DFT results

| compound | symmetry | system | experimental value | method | result |
|---|---|---|---|---|---|
| LaY$_7$O$_{12}$ | C2/c | La 3d core level, reference: fcc lanthanum, in space group 225 | - | r²SCAN | initial state part of the shift -4.38 eV |
| PbCrSbO$_6$ | P$\bar{3}$1c | - | - | r²SCAN+U | field gradient Vzz (Pb) -2.33 ×10²¹ V/m²; field gradient's asymmetry (Pb) 0.01; field gradient Vzz (Cr) 0.25 ×10²¹ V/m²; field gradient's asymmetry (Cr) 0.24; quadrupole coupling size (Cr) 0.901 MHz; highest NQR line (Cr) 0.455 MHz |
| (001) perovskite calcium stannate surface | - | 2 O termination above O, from the bulk band edges | CaSnO3 (Pnma): surface ionisation energy = 8.305 eV (film, 12 nm, in situ UPS) | HSE | surface ionization energy 7.5 eV |
| ScMoFe$_4$ | F$\bar{4}$3m | - | - | r²SCAN | interband ε2 (3 eV) 15; interband ε2 (5 eV) 9.2 |